Simulation summary

Crystal, Symmetry, System, observed, Theory, Remark, Result
InMoO4, #14, -, -, r2SCAN+U, -, valence band effective density of states Nv at 300 K 2.6e+20 cm^-3; splitting between the top valence band and the next same-spin band 0.00 eV; energy separation between the spin-up and spin-down valence-band maxima 1.49 eV
MgPd2ZnAl2, #164, -, -, r²SCAN, -, volume 14.9 Å³ per atom
LiCaSi2, #62, "(001) facet, terminated by Si over Ca", -, r²SCAN, -, outward relaxation of surface Si atoms relative to the slab center -0.04 Å
LaFe2Ge, #166, -, -, PBEsol+DMFT, -, max. long-lived d moment (PM state) 1.352 Bohr magnetons; highest instantaneous on-site magnetic moment of the d electrons 2.120 Bohr magnetons; m*/m_band 3.376
ScNiPtZn, #119, -, -, r²SCAN, "metallic, and in good metals electrons carry most of the heat", bulk-to-shear modulus ratio 2.61; longitudinal speed of sound 4.75 km/s; shear wave velocity 2.39 km/s; vm 2.68 km/s; Debye temperature (ΘD) 327 K; theoretical minimum κL 0.89 W/m-K
LaPdGa6, P4/mmm, "(001) surface, ending in half a plane of La over Ga", -, r²SCAN, -, direction-averaged surface stress (tensile positive) 2.4 N/m
EuNb2V2O11, #166, -, -, r²SCAN, -, bare plasma frequency ωpl 0.78 eV; rms electron group velocity at EF 0.77 ×10⁵ m/s; ρ0λ product 99.4 ×10⁻¹⁶ Ω m²; minimum plasma energy ħω_p 0.36 eV; largest principal value of ωp 0.92 eV; figure of merit ρλ along the optimal transport axis 75.1 ×10⁻¹⁶ Ω m²
Bi2CoPd3O8, #2, -, -, r2SCAN+U, -, 4d orbital population per Pd atom (occupied states) 8.4; band center ε_4d − EF of occupied Pd states -2.91 eV; 2p orbital population per O atom (occupied states) 4.9; band center ε_2p − EF of occupied O states -3.85 eV
ZnMnSn2O6, #146, at 300 K, -, r2SCAN+U, -, phonon thermal conductivity (κph) 6.2 W/m-K; lattice thermal conductivity without isotope scattering 6.3 W/m-K; phonon thermal conductivity κph in grains of size 100 nm 3.9 W/m-K; lattice thermal diffusivity 2.3 mm²/s; volumetric heat capacity at constant volume 2.76 MJ/(m³ K); anharmonic phonon linewidth as a percentage of phonon frequency (weighted by heat capacity) 2.3
Ni4BP, P4/mmm, -, -, r²SCAN, -, spectral extent of optical hyperbolicity 0.00 eV; interband ε2 averaged over 800–2500 nm 30
CaMoF5, #15, -, -, HSE06, -, calculated minimum direct band gap 3.80 eV
KGeO3, P4mm, -, -, SevenNet-0 (machine-learned potential), doubtful: the cell is unstable against strain in DFT, G_Hill 20.40 GPa; Young's modulus (Voigt–Reuss–Hill average) 55.84 GPa; second-order elastic constant C11 134.7 GPa; second-order elastic constant C12 79.08 GPa; second-order elastic constant C13 39.64 GPa; second-order elastic constant C33 85.16 GPa
AuSn, I4/mmm, -, "AuSn (NiAs type, P63/mmc): density 11.6 g/cm³", r²SCAN, -, D_calc 11.37 g/cm^3; average nearest-neighbor distance 2.842 Å; a-axis lattice constant 4.027 Å; cell parameter along the c axis 5.685 Å; average distance from the Sn site to its 10 nearest neighbors 3.317 Å
CuP4S3Br, #2, -, -, AMSET (on r2SCAN's bands), -, μn in the cell 3.9 cm²/Vs; μh in the photovoltaic cell 9.3 cm²/Vs
F-43m BeTe(110) on Pm-3m SrZrO3(110), -, -, -, r2SCAN+rVV10 with HSE06 band edges, -, valence band discontinuity ΔEv (positive if higher in BeTe) 3.11 eV; conduction band discontinuity ΔEc (positive if higher in BeTe) 0.640 eV
scheelite-type silver perrhenate, -, (112) facet, -, r2SCAN+rVV10, -, surface energy per unit area 0.41 J m-2
Sc8NSe4S3, #166, -, -, r²SCAN, -, ε2^inter(3 eV) 3.9; ε2^inter(5 eV) 7.8
RbLiZrS3, #63, -, -, r²SCAN, -, me*[001] 0.33 m0; a-axis electron effective mass 0.52 m0
NaLiPaSe3, #11, -, -, r2SCAN+rVV10, -, largest sphere-integrated spin magnetic moment 0.94 Bohr magnetons
Ti6AlGa2N3, #15, -, -, HSE06, -, D(E) averaged from about 0.4 eV below to about 0.4 eV above EF 0.315 states/eV per atom
TlAgMnSnBr6, #146, -, -, r²SCAN, -, volume 31.2 Å³ per atom
W2Ni3Si, #38, -, -, r²SCAN, -, avg. Bader vol. (W) 14.6 Å3; avg. Bader vol. (Ni) 10.8 Å3; avg. Bader vol. (Si) 10.6 Å3
Mo2Ge, #162, -, -, r²SCAN, doubtful: it relaxed to a cell whose proportions differ from the given one's by over 8%, softest optical mode frequency at q = 0 (negative if unstable) 36.48 1/cm
RbVF4·2H2O, #15, -, volume 11.90 Å³/atom (diffraction), r2SCAN+U, -, volume 11.7 Å³ per atom
ScBiS3, #11, "(100) facet, 18.3 Å film", -, PET-OMat-S (machine-learned potential), -, surface energy per unit area 0.53 J m-2
cubic MgAg(110) on top of cubic Cu3NbSe4(110), -, -, -, r2SCAN+rVV10, this method failed a lab check: work of separation, work per unit area to separate the interface into two free surfaces 0.93 J m-2
RbK2Au3P2, R-3m, -, -, r2SCAN+rVV10, -, K NQCC (absolute value) 0.331 MHz; highest-frequency K NQR line 0.165 MHz; main component Vzz of the EFG tensor at P -0.97 ×10²¹ V/m²; P-site field-gradient asymmetry parameter 0.00
Mg2Ir3PtSn4, #115, Mössbauer hyperfine parameters of 193Ir, -, r²SCAN, -, average isomer shift relative to Ir metal -0.22 mm/s
Ba3ZnRu2O9, #164, -, -, r²SCAN, -, average self-force constant of Ba 117 N/m; average self-force constant of Zn 102 N/m; average self-force constant of Ru 505 N/m; average self-force constant of O 162 N/m
Sr2TaVO6, P21/c, -, -, r2SCAN+U, -, magnetic moment 0.00 Bohr magnetons per atom
ErCuS2, #62, -, -, r2SCAN shifted to the HSE06 gap, -, n∞ 2.58; electronic contribution to the dielectric constant 6.65; optical constant n at 589 nm 2.78; static electronic birefringence 0.119; birefringence at a wavelength of 589 nm 0.178; direct absorption edge (α = 1 μm⁻¹) 2.97 eV
FeRh5Ga2, #139, -, -, r²SCAN, -, magnetization 0.50 T; spin polarization P at the Fermi energy 38 %